First-principles data

1. tetragonal Rh2MnIn (space group P4/mmm, no. 123): DFT-r2SCAN perceptual lightness L* 75, colour parameter a* 1, yellowness (b*) 3, C* value in CIELAB color space 3
2. orthorhombic Sr2SnS3F2 (space group Pnma, no. 62): DFT-HSE06 ε_inf 4.09, refractive index 2.02, Δn 0.088, reflectance R (hν < Eg) 0.114, optical polarizability 20.4 Å³ per formula unit
3. Ti2Bi (space group I4/mmm), (001) surface, ending in Bi over Ti: DFT-r2SCAN mean tensile surface stress (τ11 + τ22)/2 0.6 N/m
4. triclinic Ti5O9 (space group P1, no. 1): r2SCAN+U incompressibility 192 GPa
5. thortveitite-type Ca2As2O7 (space group C2/m), holes: HSE06 with spin–orbit coupling Seebeck coefficient at room temperature and a carrier concentration of 1e+18 cm⁻³ 716 μV K⁻¹, Seebeck coefficient at room temperature and a carrier concentration of 1e+19 cm⁻³ 518 μV K⁻¹, Seebeck coefficient at room temperature and a carrier concentration of 1e+20 cm⁻³ 322 μV K⁻¹, Seebeck coefficient at room temperature and a carrier concentration of 1e+21 cm⁻³ 143 μV K⁻¹
6. monoclinic Ba3Y2P4 (space group C2/c, no. 15): DFT-r2SCAN volume 33 Å^3/atom
7. rhombohedral Ba2YPoO6 (space group R-3, no. 148): DFT-r2SCAN magnetic moment at the Po site 0.08 Bohr magnetons, magnetic moment at the O site 0.10 Bohr magnetons
8. hexagonal CaC12 (space group P6/mmm, no. 191): r2SCAN+rVV10 incompressibility 153 GPa
9. Nb4CuP (space group P4/mcc): DFT-r2SCAN volume 16 Å^3/atom
10. TaW3 (space group Fm-3m): DFT-r2SCAN shear modulus 125 GPa, modulus of elasticity 329 GPa, Poisson coefficient 0.31, theoretical density 18.6 g/cm^3, incompressibility K 292 GPa, universal elastic anisotropy index 0.10
11. rhombohedral FrTe2O6 (space group R-3m, no. 166): DFT-r2SCAN first-neighbor distance r(Te–O) 1.90 Å, first-neighbor distance r(Fr–O) 3.22 Å
12. tetragonal Si3Ge(210) [diamond structure (310)]/rhombohedral RbHoO2(10-11) heterointerface: r2SCAN+rVV10 with HSE06 band edges (remark: 4f levels left out) Ev(Si3Ge) - Ev(RbHoO2) 3.60 eV, Ec(Si3Ge) - Ec(RbHoO2) -0.64 eV
13. monoclinic LaSbS3 (space group P2_1/c, no. 14): r2SCAN+rVV10 incompressibility 30 GPa
14. tetragonal FrBr2 (space group I4/mmm, no. 139): r2SCAN+rVV10 energy above the convex hull 30 meV/atom, theoretical density 4.77 g/cm^3, formation enthalpy with spin-orbit coupling -1.344 eV per atom
15. trigonal IrSF (space group P3m1, no. 156): r2SCAN+rVV10 first-neighbor distance r(Ir–S) 2.24 Å, first-neighbor distance r(Ir–F) 2.27 Å
16. orthorhombic bismuth telluride (space group Fddd, no. 70): r2SCAN+rVV10 incompressibility 26 GPa [measured: Bi2Te3 (alpha, rhombohedral tetradymite, R-3m): bulk modulus 32.5 GPa]